When francium copper bromide (Fr₄CuBr₃) (space group Cmmm) is calculated with r2SCAN, the strong-absorption onset (α = 10 μm⁻¹) is 2.677 eV, the 589 nm reflectivity is 11.03 %, the n(589 nm) is 1.995, the extinction coefficient at 589 nm is 0.000, the n(193 nm) is 1.768 and the extinction coefficient at 193 nm is 0.457.
When a fluorine-on-oxygen substitution in inverse spinel Zn₂SnO₄ (space group P4₁22) (site 8d at 0.01 0.26 0.76) is calculated with HSE06, the charge-state transition level (1+/0) referenced to the VBM is 3.29 eV and the donor ionization energy (1+/0) is 0.03 eV.
We ran r2SCAN on a statistically disordered mixed crystal of Ti₂Al₀.₅In₀.₅C (space group P6₃/mmc) and found that its formation enthalpy is -0.8 eV/atom.
When indium rhodium telluride (InRh₄Te₈) (space group F4̄3m) is calculated with r²SCAN+rVV10, the CIELAB lightness L* is 72, the CIELAB a* (+ red, − green) is -1, the b* is 1 and the CIE 1976 a,b chroma is 2.
When K₃(CO₃)F(101̄4) (space group R3̄c) (top layer K, then O, from the bulk band edges) is calculated with r2SCAN, the surface ionisation energy is 3.5 eV.
When Y₃As₂Bi(101̄0) (space group P3̄m1) (7.2 Å film) is calculated with WC, the surface ionisation energy is 3.9 eV.
When Nb₄W₃Mo₂ intermetallic (space group P3̄m1) is calculated with r2SCAN, the lowest Γ-point phonon frequency excluding acoustic modes (imaginary reported as negative) is 109.5 cm^-1.
We ran r²SCAN with HSE06 band edges on a gallium-on-germanium antisite in Na₂Ga₂GeO₆ (space group C2/m) (in the growth that favours it most) (remark: further charges may be stable) and found that its formation energy (charge 0, Fermi level at VBM) is 1.62 eV and its formation energy (charge -1, Fermi level at VBM) is 3.08 eV.
When Y₅AsS₄ (space group Immm) is calculated with isotropic Eliashberg theory in r²SCAN, the superconducting Tc within the isotropic approximation to Eliashberg theory is 2.0 K.
We ran PBEsol+D3 on monoclinic NO₂ and found that its average volume per atom is 12 Å^3/atom. In the lab, it shows a volume of 13.54 Å³/atom (228 K, diffraction).
When Sr₂Cd₂SbAsF₂ (space group Pmma) is calculated with an optimally tuned hybrid (PBE-based, with a spin-orbit correction), the calculated difference between the minimum direct gap and the fundamental gap with the optimally tuned hybrid functional is 0.00 eV.
When potassium strontium rhodium hydride (KSrRhH₆) (space group F4̄3m) (+1% biaxial strain in the (110) plane) is calculated with PBEsol, the lowest Γ-point phonon frequency excluding acoustic modes (imaginary reported as negative) is 114.9 cm^-1, the direction-averaged optical dielectric constant is 3.710 and the n∞ (orientational average) is 1.926.
When TiRhPt₂ intermetallic (space group P4/mmm) is calculated with r2SCAN, the mean atoms-in-molecules (AIM) charge on Ti is 1.65 e, the mean atoms-in-molecules (AIM) charge on Rh is -0.28 e and the mean atoms-in-molecules (AIM) charge on Pt is -0.69 e.
When copper palladium oxide (Cu₃PdO₃) (space group C2/c) is calculated with r²SCAN+U, the largest atom-resolved magnetic moment is 0.63 μB, the saturation magnetisation μ_0M_s is 0.00 T and the magnetic energy difference ΔE = E_other − EFM (lowest-energy other order) is -14 meV per magnetic atom.
We ran r2SCAN on Eu₂H₃Cl (space group P3̄m1) and found that its stiffness coefficient c11 is 91.2 GPa, its stiffness coefficient c12 is 30.5 GPa, its stiffness coefficient c13 is 21.0 GPa, its stiffness coefficient c33 is 72.4 GPa, its stiffness coefficient c44 is 29.1 GPa and its stiffness coefficient c14 is 11.1 GPa.
We ran r2SCAN on GdS2 (space group P21/c) and found that its band gap pressure coefficient is -51.7 meV/GPa, its calculated band-gap deformation potential dE_g/d ln V is 4.24 eV, its calculated change in the smallest direct energy gap per unit volumetric strain is 3.55 eV, its volume dependence of the magnetic moment, ∂ln m/∂ln V is 0.02 and its bulk modulus of elasticity is 82.0 GPa.
We ran r²SCAN+rVV10 on thallium manganese chromium sulfide (Tl₂MnCrS₄) (space group Fddd) and found that its maximum spin moment within an atomic sphere is 3.92 μB.
We ran r2SCAN on ZrCo₃ intermetallic (space group R3̄m) and found that its volume dependence of the magnetic moment, ∂ln m/∂ln V is 1.32 and its bulk modulus of elasticity is 166 GPa.
We ran r²SCAN+rVV10 on amorphous Ge5Te79Se16 (remark: a learned potential made the glass; this method failed its lab check; its conductivities tend to be low) and found that its kAF (T = 600 K) is 0.135 W/m·K.
We ran r²SCAN shifted to the HSE06 gap on CuMgSi₂O₆ (space group C2/c) and found that its n(0) is 1.68, its electronic part of the relative permittivity (εel) is 2.83, its n(589 nm) is 1.70, its optical birefringence (λ → ∞) is 0.061, its birefringence value (Δn) at λ = 589 nm is 0.068 and its Abbe number Vd is 52.
We ran r²SCAN+rVV10 on La₃CTe (space group Pnma) and found that its stiffness coefficient c44 is 38.9 GPa, its stiffness coefficient c55 is 24.9 GPa and its stiffness coefficient c66 is 40.2 GPa.
When barium copper hafnium sulfide (BaCu₂HfS₄) (space group I222) is calculated with r2SCAN, the NLO coefficient d_powder is 6.94 pm/V, the d_max for E(2ω) ∥ E(ω) is 9.48 pm/V and the Miller's ratio is 0.059 pm/V.
We ran r2SCAN on strontium yttrium scandium oxide (Sr₄YSc₇O₁₆) (space group Pm) and found that its shortest center-to-vertex distance in the Sc coordination polyhedron is 2.069 Å and its d_max from Sc to its first coordination shell is 2.190 Å.
When rubidium barium protactinium selenide (Rb₂BaPaSe₄) (space group P2/m) is calculated with r²SCAN+rVV10 shifted to the HSE06 gap, the calculated offset of the absorption onset above the band gap is 0.40 eV, the absorption threshold for vertical transitions at α = 10 μm⁻¹ is 4.33 eV, the coefficient of direct absorption for 589 nm light is 0.00 per μm and the maximum theoretical PV efficiency for a 0.5-micrometer-thick absorber (direct absorption only) is 7.4 %.
When Ca₃Y₃Pd₄ intermetallic (space group Amm2) is calculated with r2SCAN, the small-sphere absorption in water over the 400–700 nm range is 29 μm²/μm³ and the small-sphere absorption in water over the 700–1350 nm range is 5.9 μm²/μm³.
When nickel rhodium selenide (Ni₃Rh₂Se₈) (space group C2/m) is calculated with r2SCAN, the mean atoms-in-molecules (AIM) basin volume for Ni is 10.6 Å³, the mean atoms-in-molecules (AIM) basin volume for Rh is 15.9 Å³ and the mean atoms-in-molecules (AIM) basin volume for Se is 22.1 Å³.
We ran r2SCAN on potassium copper vanadium selenide (KCu₂VSe₄) (space group Ama2) and found that its distance to the convex hull is 0.0 meV/atom, its cohesive energy is 3.75 eV/atom and its mass density is 4.46 g/cm3.
We ran r²SCAN+rVV10 with HSE06 band edges on a selenium-on-tellurium antisite in kawazulite (Bi₂Te₂Se) (in the growth that favours it most) and found that its formation energy (charge 0, Fermi level at VBM) is 0.01 eV.
When ZrSiTe (space group P4/nmm) is calculated with r²SCAN+rVV10, the vib. free energy (50 K) is 35 meV/atom, the vib. free energy (100 K) is 32 meV/atom, the vib. free energy (200 K) is 16 meV/atom, the vib. free energy (298 K) is -11 meV/atom, the vib. free energy (600 K) is -135 meV/atom and the vib. free energy (1000 K) is -359 meV/atom.
We ran r2SCAN on Y₃Pt₄Al₄ intermetallic (space group Immm) and found that its Y 4d partial density of states at the Fermi level per eV per Y atom is 0.91, its Pt 5d partial density of states at the Fermi level per eV per Pt atom is 0.19 and its Al 3p partial density of states at the Fermi level per eV per Al atom is 0.43.
We ran r2SCAN on calcium rhodium germanide (Ca₂RhGe) (space group Amm2) and found that its unscreened Drude plasma energy is 3.53 eV, its minimum unscreened plasma energy over polarizations is 1.65 eV, its lowest-energy plasmon is 7.87 eV, its Q_LSP (−ε′/ε″) at 633 nm is 0.38, its solar absorptance of an opaque sample is 46 % and its VLT (10 nm film) is 33 %.
When In₅Sn intermetallic (space group C2) is calculated with PBEsol, the mass density is 7.424 g/cm3, the mean nearest-neighbor separation is 3.287 Å, the unit cell dimension a is 10.02 Å, the unit cell dimension b is 5.709 Å, the lattice constant c is 6.411 Å and the β (conventional cell) is 122.3 °.